Simulation summary

Task: estimate the HSEsol result for ordered Si0.5Sn0.25Ge0.25 (space group Cc) (-2% [001] uniaxial strain).
Answer: volume per atom 23 Å3/atom

Task: estimate the r2SCAN+U result for Cu2Cr2O7 (space group C2/c).
Answer: volume per atom 13 Å3/atom

Task: estimate the r2SCAN+rVV10 result for AlSr4Sb4 (space group P4_2/nmc).
Answer: volume per atom 35 Å3/atom

Task: estimate the r2SCAN result for TaRuAs (space group Pnma).
Answer: volume per atom 15 Å3/atom

Q: What does r2SCAN+rVV10 give for RbLaGeSe4 (space group P21)?
A: The volume per atom is 31 Å3/atom.

Q: What does HSE06 give for NiNbSi3 (space group Cmmm) (+1.6% [001] uniaxial strain)?
A: The volume per atom is 14 Å3/atom.

Q: What does r2SCAN give for W2AgLaO8 (space group I-4) (+0.5% [110] uniaxial strain)?
A: The volume per atom is 14 Å3/atom.

Q: What does HSE06 give for C15 Ni2Y?
A: The volume per atom is 15 Å3/atom.
As measured, it has a volume of 15.36 Å³/atom (diffraction).

Task: estimate the r2SCAN result for AlPd6Mo (space group P4/mmm).
Answer: volume per atom 15 Å3/atom

Q: What does TM give for beta-SrSi2 (space group I41/amd)?
A: The volume per atom is 22 Å3/atom.
Measurements on SrSi2 (I41/amd) find a volume of 22.63 Å³/atom (diffraction).

Q: What does HSE06 give for BiBaS3 (space group Imma)?
A: The volume per atom is 28 Å3/atom.

Q: What does PET-OMat-S (machine-learned potential) give for Ga4Fe5Mn (space group P4/mmm)?
A: The volume per atom is 12 Å3/atom.

Q: What does r2SCAN give for AlK3P2 (space group Ibam) ((001) in-plane biaxial strain of +0.8%)?
A: The volume per atom is 29 Å3/atom.
Measurements on unstrained AlK3P2 (P-1) find a volume of 29.67 Å³/atom (diffraction).

Q: What does r2SCAN give for ScBiRa2O6 (space group Fm-3m)?
A: The volume per atom is 15 Å3/atom.

Task: estimate the r2SCAN-L result for Al2GaAs3 (space group P6_3mc).
Answer: volume per atom 23 Å3/atom

Task: estimate the r2SCAN result for Sc2FeCo3 (space group R-3m) (+1.6% biaxial strain in the (0001) plane) (remark: doubtful).
Answer: volume per atom 14 Å3/atom